Crystal  Symmetry  Case  Functional  Remark  Result  expt.
Zn2In  Cmcm  -  PBEsol  -  formation energy per atom 0.1 eV atom⁻¹  -
Hf2Te3  R-3  -  r2SCAN+rVV10  -  mean atoms-in-molecules (AIM) charge on Hf 1.57 e; mean atoms-in-molecules (AIM) charge on Te -1.05 e  -
Cu2O  C2/m  -  r2SCAN+U+rVV10  -  B0 94 GPa  Cu2O (cuprite, simple cubic, Pn-3m): bulk modulus 112 GPa (quoted earlier experiment)
SrIrPtGe2  P4/nmm  -  r2SCAN  -  ħω_p 4.06 eV; RMS Fermi velocity 5.60 ×10⁵ m/s; figure of merit ρ0λ 18.1 ×10⁻¹⁶ Ω m²; lowest free-carrier plasma energy 2.77 eV; ωp,max 4.57 eV; resistivity scaling figure of merit ρλ for the best axis 14.0 ×10⁻¹⁶ Ω m²  -
Rb3CePu2S6  C2/m  -  r2SCAN+rVV10 shifted to the HSE06 gap  -  refractive index in the long-wavelength limit 2.08; high-frequency relative permittivity 4.32; real part of the complex refractive index at 589 nm 2.17; long-wavelength birefringence 0.177; Δn(589 nm) 0.239; E_onset (direct absorption, α = 1/μm) 2.55 eV  -
ScOCl  Pmmn  -  r2SCAN+rVV10 shifted to the HSE06 gap  -  refractive index in the long-wavelength limit 1.85; high-frequency relative permittivity 3.42; real part of the complex refractive index at 589 nm 1.88; long-wavelength birefringence 0.100; Δn(589 nm) 0.109; Abbe's number 38  -
RbF2  I4/mmm  +3% uniaxial strain along [100], other dimensions held  HSE06  -  lowest ω_opt(Γ) (< 0 if imaginary) -50.20 cm-1  -
Sc8PSe3S4  R-3m  -  r2SCAN  -  3d-projected local density of states at the Fermi level per eV per scandium atom 0.84; 3p-projected local density of states at the Fermi level per eV per phosphorus atom 0.053; 4p-projected local density of states at the Fermi level per eV per selenium atom 0.075; 3p-projected local density of states at the Fermi level per eV per sulfur atom 0.047  -
LaCu2GeSi  I4mm  -  r2SCAN  -  optical dielectric constant (real part, 633 nm) 1.7; imaginary part of the dielectric constant at a wavelength of 633 nm 16  -
RbPt2Se3  R-3m  -  r2SCAN+rVV10  -  valence-band separation Ev1 − Ev2 0.14 eV  -
MgTiRuIr  F-43m  -  r2SCAN  -  lowest ω_opt(Γ) (< 0 if imaginary) 162.8 cm-1  -
C3H5KN2O5  Pnnm  -  r2SCAN + spin-orbit coupling  -  hole-band spin splitting 0.00 meV; k-linear spin-splitting coefficient of the valence band 0.00 eV Å; energy separation of the spin-split conduction bands 0.00 meV; spin-splitting coefficient αCB 0.00 eV Å  -
LaAg3Ga  Cmcm  -  r2SCAN  -  reflectance at a wavelength of 450 nm 45 %; reflectance at a wavelength of 550 nm 63 %; reflectance at a wavelength of 633 nm 63 %; reflectance at a wavelength of 650 nm 64 %  -
K2MgHfS4  P2/m  -  r2SCAN  -  computed spin-orbit-corrected direct band-gap energy 1.74 eV  -
Ce2NdTb3N6  C2/m  -  HSE06  4f moments left out  maximum absolute site-projected moment within Ce spheres 0.78 Bohr magnetons  -
Ag2Hg3US6  C2/m  -  r2SCAN+rVV10 shifted to the HSE06 gap  -  refractive index for 589 nm light polarised parallel to the b-axis 3.04; refractive index at 589 nm for light polarized at 51° to a 3.22; n (λ = 589 nm, E at 39° to c) 3.94  -
C2H6O6P2Pu  P21/c  (100) surface, ending in H over 2 H, from the bulk band edges  r2SCAN+rVV10  -  surface electron affinity 4.5 eV  -
Cs2ReO3Cl3  Pnma  -  r2SCAN+rVV10  -  stiffness matrix element C11 25.3 GPa; stiffness matrix element C12 10.8 GPa; stiffness matrix element C13 16.0 GPa; stiffness matrix element C22 35.1 GPa; stiffness matrix element C23 12.4 GPa; stiffness matrix element C33 31.9 GPa  -
Hf2ZrSnSe8  P3m1  -  r2SCAN+D3(BJ)  -  electron effective mass m* 0.49 m_0  -
Cs2CdSnBr6  Fm-3m  -  r2SCAN+rVV10  -  electron effective mass m* 0.26 m_0  -
Fd-3m ZnAl2O4(111) on C2/m NiPS3(001)  -  -  r2SCAN+rVV10 with HSE06 band edges  -  valence band step from NiPS3 to ZnAl2O4 0.741 eV; conduction band step from NiPS3 to ZnAl2O4 3.79 eV  -
TaAg2Au8  Immm  -  r2SCAN  -  formation energy per atom 0.0 eV atom⁻¹  -
BaWO4  P21/c  electrons  HSE06 + spin-orbit coupling  The electrons are so heavy that they may hop rather than move in bands, which the calculation assumes  thermopower at 600 K for a doping level of 1e+18 cm⁻³ -724 uV/K; thermopower at 600 K for a doping level of 1e+19 cm⁻³ -526 uV/K; thermopower at 600 K for a doping level of 1e+20 cm⁻³ -327 uV/K; thermopower at 600 K for a doping level of 1e+21 cm⁻³ -124 uV/K  -
SrBaZnN2  I4mm  -  PBEsol  -  B0 64 GPa  -
Cs2Ho2PuS6  C2/m  -  r2SCAN+rVV10  -  conduction-band effective mass along a 20 m_0; me* along b 44 m_0  -
Li2Ca2Si2O7  P6122  -  r2SCAN  -  B/G ratio 1.73; longitudinal sound velocity 7.49 km s⁻¹; shear sound velocity 4.28 km s⁻¹; mean sound speed 4.76 km s⁻¹; Debye temperature 621 K; minimum lattice contribution to the thermal conductivity 1.7 W/mK  -
Ba4AgAuO6  Cmcm  barium antisite on the gold site (Ba_Au)  r2SCAN with HSE06 band edges  further charges may be stable  FWHM at room temperature of the luminescence from electron capture by a centre of charge 0 0.39 eV  -
HfPt2Zn  I4/mmm  -  r2SCAN  -  ε″ (interband, 0.5 eV) 55; ε″ (interband, 0.75 eV) 39; ε″ (interband, 1 eV) 39; ε″ (interband, 1.25 eV) 32; ε″ (interband, 1.5 eV) 25; ε″ (interband, 2 eV) 25  -
Rh4Cu  R-3m  -  r2SCAN  -  shear modulus 130 GPa; E-modulus 333 GPa  -
BaSrMgP2  Cmc21  -  r2SCAN  -  r2SCAN Eg w/o SOC 1.46 eV  -
Mo (100) contact to CuAlTe2 (001)  -  -  r2SCAN+rVV10 with HSE06 band edges  this method failed a lab check: a barrier's change between two metals on one substrate  Ec − EF at the interface 1.79 eV; EF − Ev at the interface 0.32 eV  -
GdOF  Cmme  -  PET-OMat-S (machine-learned potential)  -  V/N 13 Å³ per atom  -